DFT results

compound; symmetry; case; method; theoretical electronic band gap [eV]; measured
Lu3IrAl3Si2; P-62m; -; DFT-PBE; 0.00; -
cadmium metastannate; Cm; biaxially strained by +2% in the (100) plane, cell otherwise fixed; HSE06@PBE; 1.64; unstrained CdSnO3 (Pnma): optical gap 3.0 eV (at an unstated temperature)